Simulation summary

HSE06 predicts that the Ba_{Hf}-Ta_{Hf} complex in baddeleyite-type HfO2 has a transition level ε(-/2-) measured from the VBM of 4.97 eV, a transition level ε(-/2-) measured down from the CBM of 0.71 eV, a transition level ε(2-/3-) measured from the VBM of 5.62 eV and a transition level ε(2-/3-) measured down from the CBM of 0.07 eV.
r2SCAN+U+rVV10 gives Br8MnNa2Sr (P2/m, No. 10) a Mn 3d orbital occupancy per atom of 5.1, a mean energy of the filled manganese 3d states measured from the valence band edge of -4.32 eV, a Br 4p orbital occupancy per atom of 5.5 and a mean energy of the filled bromine 4p states measured from the valence band edge of -1.71 eV.
r2SCAN predicts that CsGaP (Immm, No. 71) has a G-modulus of 6 GPa and a Young's modulus E of 16 GPa.
HSE06 gives HgSeTe4Zn4 (Cm, No. 8) (ε_biax = +0.75% in the (001) plane) (remark: without LO-TO splitting) an ω_max(Γ) of 202 1/cm.
PBEsol predicts that Li2TiF6 (P-31m) (remark: without LO-TO splitting) has an ω_max(Γ) of 591 1/cm.
r2SCAN gives Au5CuZn4 (P4/mmm, No. 123) a ρλ product along the least favorable axis of 9.67 ×10⁻¹⁶ Ω m².
PBEsol gives Li7O2I3 (I4/mmm) a lowest optical phonon frequency at Γ (imaginary shown as negative) of 53.11 1/cm, a relative permittivity εr (electronic contribution, averaged over directions) of 4.293 and an orientationally averaged refractive index in the long-wavelength limit of 2.072.
PBEsol + spin-orbit coupling predicts that Co2PdTe4 (Fd-3m) has an energy of the highest-frequency phonon mode of 32 meV.
r2SCAN predicts that Ge3Te3Y10 (P-62m, No. 189) has a Te 5s orbital occupancy per atom of 1.6, a DOS-weighted average of E − EF over occupied Te 5s states of -12.94 eV, a Te 5p orbital occupancy per atom of 4.3 and a DOS-weighted average of E − EF over occupied Te 5p states of -4.79 eV.
r2SCAN predicts that GePdY (Pmmn, No. 59) has a density of 7.63 g cm⁻³, an energy above the convex hull of competing phases of -55 meV per atom, an energy of cohesion of 5.09 eV atom⁻¹ and a N(EF) of 0.30 per eV per atom.
PBEsol gives CaGa4P4S (R3m, No. 160) a lowest optical phonon frequency at Γ (imaginary shown as negative) of -32.06 1/cm.
r2SCAN predicts that Ni2SnY5 (I4/mcm, No. 140) has a N(EF) with SOC of 0.90 per eV per atom.
r2SCAN predicts that CuNi3Ti4 (P2, No. 3) has a minimum Ti–Ni interatomic distance of 2.47 Å and a minimum Ti–Cu interatomic distance of 2.54 Å.
r2SCAN with HSE06 band edges predicts that Sc vacancy in ScWN3 (P21/m) has a ZPL energy for electron capture by the +3 charge state of 1.30 eV, a dFC (electron capture, initial charge state +3) of 0.40 eV, an avg. phonon energy (e⁻ capture at q = +3) of 75 meV, a Huang–Rhys factor (lower bound) for electron capture in the +3 charge state of 5.3, a classical electron capture barrier ΔEb (initial charge +3) of 0.52 eV and a PL band maximum ħω_max for radiative capture of a CBM electron in charge state +3 of 0.90 eV.
r2SCAN predicts that CaGeIr2Si (I4mm, No. 107) has a lowest optical phonon frequency at Γ (imaginary shown as negative) of 124.2 1/cm.
PBEsol predicts that NbO8TaY2 (P2/c, No. 13) ((2+2) SL) has a median of the optical transition energies of 8.161 eV.
r2SCAN predicts that Fe2PtZr5 (I4/mcm, No. 140) has a first-neighbor distance r(Fe–Fe) of 2.37 Å, a minimum Zr–Fe interatomic distance of 2.71 Å and a minimum Zr–Pt interatomic distance of 2.92 Å.
r2SCAN gives Ge6Ir4Mg (I-42m, No. 121) a N(EF) with SOC of 0.13 per eV per atom.
r2SCAN predicts that Ge2Ni7Zn6 (Fd-3m, No. 227) has a reflectivity (450 nm) of 38 %, a reflectivity (550 nm) of 49 %, a reflectivity (633 nm) of 58 % and a reflectivity (650 nm) of 59 %.
HSE06 predicts that B on C's site next to P on C's site in C (Fd-3m) has an E_bind for B_{C} (q = -1) + P_{C} (q = +1) -> (B_{C}–P_{C}) (q = 0) (positive if bound) of 0.90 eV.
r2SCAN+rVV10 predicts that Rb6AlAs3 (P21/m) has a ΔE_hull of 0.0 meV per atom, an energy of cohesion of 2.38 eV atom⁻¹ and a density of 3.75 g cm⁻³.
r2SCAN gives Ga2Nb2Y (I4/mmm, No. 139) a mean imaginary dielectric constant ε₂ due to interband transitions at wavelengths of 800 to 2500 nm of 20.
HSE06 predicts that BrI5Tl6 (C2/m, No. 12) has a computed Eg (direct) of 2.59 eV, a computed SOC-corrected band gap of 2.24 eV and a computed SOC-corrected minimum direct gap of 2.24 eV.
r2SCAN+U+rVV10 predicts that AgCl4CsMn (P21/m, No. 11) has a ⟨q_Bader⟩(Cs) of 0.88 e, a ⟨q_Bader⟩(Ag) of 0.60 e, a ⟨q_Bader⟩(Mn) of 1.39 e and a ⟨q_Bader⟩(Cl) of -0.72 e.
r2SCAN gives orthorhombic GeSr2 (Pnma, No. 62) a formation energy per atom of -0.65 eV atom⁻¹.
As measured, unstrained InTe (tetragonal TlSe-type, I4/mcm) has a band gap of 0.4 eV (77 K, scanning tunnelling spectroscopy). HSE06 predicts that tetragonal InTe (I4/mcm) (-0.8% biaxial strain in the (100) plane) has a computed band-gap energy of 0.29 eV.
r2SCAN gives NbCrFe (Imma) (remark: metallic, and in good metals electrons carry most of the heat) a ratio of bulk to shear moduli (K/G) of 2.38, a vl of 6.03 km s⁻¹, a transverse sound velocity of 3.13 km s⁻¹, a Debye-averaged speed of sound of 3.50 km s⁻¹, a characteristic Debye temperature Θ of 436 K and a theoretical minimum κL of 1.2 W m-1 K-1.
Experimentally, CaTiO3 (Pnma) has a field gradient asymmetry of 0.75 (for Ca, by solid-state nuclear magnetic resonance, on a powder) and a quadrupole coupling of 2.09 MHz (for Ca, for ⁴³Ca, by solid-state nuclear magnetic resonance, on a powder). r2SCAN gives CaTiO3 (P21/c) a calcium electric field gradient (Vzz) of -4.80 ×10²¹ V/m², a quadrupole asymmetry parameter for calcium of 0.28, a magnitude of e²qQ/h at the Ca site of 4.73 MHz, a highest NQR transition frequency for Ca of 1.01 MHz, a titanium electric field gradient (Vzz) of -6.80 ×10²¹ V/m² and a quadrupole asymmetry parameter for titanium of 0.22.
r2SCAN predicts that CoIn4Sc5 (P4/mmm, No. 123) has a real part of the dielectric function at 633 nm of 5.9 and an imaginary dielectric function ε2(633 nm) of 16.
r2SCAN predicts that NbSnTa14 (Cmmm, No. 65) has a real part of the dielectric function at 633 nm of -4.8 and an imaginary dielectric function ε2(633 nm) of 15.
r2SCAN gives Sc3TiC2Se2 (P3m1) (remark: metallic, and in good metals electrons carry most of the heat) a ratio of bulk to shear moduli (K/G) of 1.39, a vl of 7.35 km s⁻¹, a transverse sound velocity of 4.46 km s⁻¹, a Debye-averaged speed of sound of 4.93 km s⁻¹, a characteristic Debye temperature Θ of 588 K and a theoretical minimum κL of 1.5 W m-1 K-1.
r2SCAN predicts that Al8Mg (I4/mmm, No. 139) has a ρλ product along the least favorable axis of 6.94 ×10⁻¹⁶ Ω m².